Compound, Symmetry, System, Functional, Result, measured
Tl2TeBr6, #128, -, HSE, calculated least direct gap 2.92 eV, optical gap = 2.06 eV (optical)
Li2CaO2, P-3m1, -, r²SCAN, Fröhlich coupling α of the electrons 2.87; binding of the electrons' large polaron 231.1 meV; Fröhlich coupling α of the holes 3.92; binding of the holes' large polaron 320.5 meV; electronic permittivity behind the polarons 3.13; static permittivity behind the polarons 9.9, -
α-quartz germanium dioxide, #152, -, r²SCAN, density 4.26 g/cm³; energy above competing phases 58 meV/atom; cohesive energy 4.95 eV/atom, "density = 4.23 g/cm³ (hexagonal, 298 K), cohesive energy = 4.9094 eV per atom (hexagonal, 0 K)"
strontium stannate, #74, temperature: 300, "PET-OMAD, anharmonic (SCPH), at 300 K (on a structure that the potential relaxed and DFT didn't)", volume at 300 K by SCPH in a learned potential 13.39 Å³ per atom, SrSnO3 (Pnma): volume = 13.13 Å³/atom (diffraction)